DFT results

Compound & Space group & System & expt. & Method & Volume per atom [Å³/atom] \\
\hline
monoclinic CuHg$_{2}$InTe$_{4}$ & Cm & +1.2% isotropic strain within the (010) plane & - & vdW-DF & 37.0 \\
NaCrVCl6 & P-31c & - & - & r2SCAN+U & 23.0 \\
orthorhombic BC$_{5}$Cl$_{2}$MnO$_{5}$ & Fdd2 & - & volume 17.30 Å³/atom (173 K, diffraction) & r2SCAN+D3(BJ) & 16.6 \\
Mn3P & Cmcm & -1.6% uniaxial strain along [010] & unstrained Mn3P (I-4): volume 12.13 Å³/atom (diffraction) & PBEsol & 11.0 \\
rhombohedral In$_{4}$O$_{9}$Ra$_{3}$ & R-3m & - & - & r2SCAN & 15.8 \\
rhombohedral AuPt$_{3}$Sc$_{4}$ & R-3m & - & - & r2SCAN & 18.1 \\
cubic EuO$_{4}$Sc$_{2}$ & Fd-3m & - & - & r2SCAN & 13.9 \\
tetragonal AuPd$_{6}$V & P4/mmm & - & - & r2SCAN & 15.0 \\